Computed values

Q: What does rSCAN give for AgSrGe3 (I4mm, No. 107) (remark: doubtful: it includes the strain energy of another functional's geometry)?
A: The enthalpy of formation is -0.3 eV/atom.

Q: What does r²SCAN give for Pd3CrLa2As4 (P-4m2, No. 115)?
A: The enthalpy of formation is -1.0 eV/atom.

Task: estimate the LDA result for rock salt indium monotelluride.
Answer: enthalpy of formation -0.3 eV/atom
Measurements on InTe (I4/mcm) find a formation enthalpy of -71.2 kJ/mol, or -0.369 eV/atom (298.15 K, direct synthesis in a calorimetric bomb).

Q: What does r²SCAN give for In5CaO8 (F-43m, No. 216)?
A: The enthalpy of formation is -2.0 eV/atom.

Task: estimate the r²SCAN result for YInN (P3m1) (2 + 2 superlattice).
Answer: enthalpy of formation -0.7 eV/atom

Q: What does PBEsol give for Ag4Au5 (I4/mmm, No. 139)?
A: The enthalpy of formation is 0.0 eV/atom.

Q: What does LDA give for Li2In2GeS6 (Cc)?
A: The enthalpy of formation is -0.8 eV/atom.

Q: What does r²SCAN+rVV10 give for CsGa3Te4 (Pbam)?
A: The enthalpy of formation is -0.6 eV/atom.

Task: estimate the r²SCAN+rVV10 result for ScYSrO4 (Pnma, No. 62).
Answer: enthalpy of formation -3.7 eV/atom

Task: estimate the r²SCAN+rVV10 result for NpIn2HgCl6 (R3, No. 146).
Answer: enthalpy of formation -1.4 eV/atom

Q: What does r²SCAN+rVV10 give for Sc6SnBi2Te3 (C2/m)?
A: The enthalpy of formation is -1.1 eV/atom.

Task: estimate the r²SCAN result for CuAsSe (P-3m1).
Answer: enthalpy of formation -0.1 eV/atom

Q: What does r²SCAN+U give for NiLu2O5 (C2/m, No. 12)?
A: The enthalpy of formation is -2.5 eV/atom.

Task: estimate the r²SCAN+SOC result for Pb6S5Se (P-3m1, No. 164).
Answer: enthalpy of formation -0.6 eV/atom

Task: estimate the HSE06 result for LuY2AlO6 (P3m1, No. 156).
Answer: enthalpy of formation -3.3 eV/atom

Task: estimate the r²SCAN result for W4CaNa3N8 (R3m, No. 160).
Answer: enthalpy of formation -0.7 eV/atom

Task: estimate the PBEsol result for MgCr2VB4 (Pmmm, No. 47).
Answer: enthalpy of formation -0.5 eV/atom

Q: What does optB86b-vdW give for trirutile zinc antimonate?
A: The enthalpy of formation is -1.5 eV/atom.

Q: What does r²SCAN give for SrInO4N (P1, No. 1)?
A: The enthalpy of formation is -1.6 eV/atom.

Task: estimate the r²SCAN+rVV10 result for AgC2N2H4S (P-1, No. 2).
Answer: enthalpy of formation -0.1 eV/atom

Task: estimate the HSE06 result for Zr2TiSe3Te3 (P3m1) (remark: doubtful: it includes the strain energy of another functional's geometry).
Answer: enthalpy of formation -1.2 eV/atom

Q: What does r²SCAN+U give for FeIrO4 (P2/c)?
A: The enthalpy of formation is -1.2 eV/atom.

Q: What does r²SCAN+rVV10 give for Nb3S2 (Pnma, No. 62)?
A: The enthalpy of formation is -0.9 eV/atom.

Q: What does HSE06+D3(BJ) give for Nb3S3SeTe2 (Cm) (remark: doubtful: it includes the strain energy of another functional's geometry)?
A: The enthalpy of formation is -0.9 eV/atom.